DFT results

Compound; Symmetry; System; Functional; Remark; Result; measured
VNa4Se4; P42/nmc, tetragonal; -; r²SCAN+SOC; -; spin part of the magnetisation 0.05 T; -
Cd3Be2SSe4; I-4m2, tetragonal; -; mBJ; -; average electron effective mass 0.22 m_0; -
B20 RuGe; P213, cubic; -; mBJ; -; calculated mBJ band gap 0.17 eV; band gap 0.15 eV (B20 cubic, ceramic, electrical resistivity)
Bi3SnPt; C2/m, monoclinic; -; r²SCAN+rVV10; -; average volume per atom 29 A^3/atom; -
Al10Si2O19; Pm; -; r²SCAN shifted to the HSE06 gap; -; "absorption threshold for vertical transitions at α = 1 μm⁻¹ 6.54 eV; calculated absorption threshold measured from the band-gap energy 1.00 eV; absorption threshold for vertical transitions at α = 10 μm⁻¹ 7.96 eV; 589 nm absorption coefficient due to k-conserving transitions 0.00 per μm; limiting efficiency of a 0.5-micrometre-thick solar cell based on the direct absorption spectrum 0.0 %"; -
Cd2BeBr6; C2/c; -; r²SCAN+rVV10; -; average volume per atom 30 A^3/atom; -
rhodium monophosphide; Pnma, orthorhombic; -; r²SCAN; -; DOS at EF 0.41 per eV per atom; -
rhodium monoboride; P63/mmc, hexagonal; -; r²SCAN; -; E_form -0.4 eV per atom; -
HgMgSe2; P-4m2, tetragonal; -; r²SCAN+rVV10; -; average volume per atom 27 A^3/atom; -
Ce2TeF4; R-3m; -; r²SCAN+U; -; "Te 5p orbital occupancy per atom 4.6; occupied Te 5p band center relative to the valence band maximum -1.62 eV; F 2p orbital occupancy per atom 5.5; occupied F 2p band center relative to the valence band maximum -6.02 eV"; -
PtH14C10O4; P-1, triclinic; -; r²SCAN+rVV10; -; average volume per atom 9 A^3/atom; volume 9.54 Å³/atom (200 K, diffraction)
PtLa; P63/mmc, hexagonal; -; MACE-MPA-0 (machine-learned potential); -; E_form -1.1 eV per atom; PtLa (Cmcm): formation enthalpy -199 kJ/mol (298 K, high temperature calorimetry)
VTaTiO6; P42nm, tetragonal; -; r²SCAN; the magnetic order is undecided; energy gain of the FM state over the most stable alternative spin configuration -3 meV per magnetic atom; -
InNa3Cl6; R-3, rhombohedral; -; r²SCAN; -; K0 25 GPa; -
VScP2O8; C2/m, monoclinic; neutral v_O center (site 2 of 3), 36-atom cell; r²SCAN; -; "calculated maximum gap around the Fermi energy 0.964 eV; calculated electronic gap between occupied and empty levels 0.964 eV"; -
IrNaRb2O6; Fm-3m, cubic; -; PBEsol; -; "lowest ω_opt(Γ) (< 0 if imaginary) 88.49 1/cm; n(589 nm) 1.919; n(193 nm) 2.371"; -
InGa2Te2Se; Cm; -; r²SCAN+rVV10; -; calculated Eg^dir 1.432 eV; -
In2NiDy; Cmcm, orthorhombic; -; r²SCAN; -; "magnitude of e²qQ/h at the In site 170 MHz; position of the highest-frequency peak in the indium NQR spectrum 28.3 MHz"; -
AgCaF4; I41/a, tetragonal; -; r²SCAN; -; "⟨q_Bader⟩(Ag) 1.24 e; ⟨q_Bader⟩(Ca) 1.70 e; ⟨q_Bader⟩(F) -0.74 e"; -
chalcopyrite silver selenogallate; I-42d, tetragonal; -; r²SCAN; -; energy separation ΔE to the next valence band 0.19 eV; -
tristrontium tungstate; R-3, rhombohedral; vanadium atom occupying a tungsten lattice site, site 3a at 0 0 0; HSE06; further charges may be stable; "charge-state transition level (−/+) referenced to the VBM 1.58 eV; charge-state transition level (−/+) under the CBM 3.15 eV; charge-state transition level (2−/−) referenced to the VBM 3.52 eV; charge-state transition level (2−/−) under the CBM 1.21 eV"; -
Ac2AsH2Cl; P-3m1, trigonal; -; r²SCAN; -; "average Bader volume per Ac atom 24.8 Å3; average Bader volume per As atom 33.7 Å3; average Bader volume per H atom 10.3 Å3; average Bader volume per Cl atom 27.5 Å3"; -
ZnHg3MgTe5; Cm, monoclinic; neutral V_Te center (site 4 of 5), 30-atom cell, from the pure elements; PBEsol; -; ΔEf 3.2 eV; -
TlIr(SO4)2; P-3; -; r²SCAN; -; "energy above the hull (EAH) 0.0 meV/atom; crystal binding energy relative to isolated atoms 4.37 eV per atom; D_calc 5.85 g/cm3; formation enthalpy with spin-orbit coupling -1.210 eV per atom"; -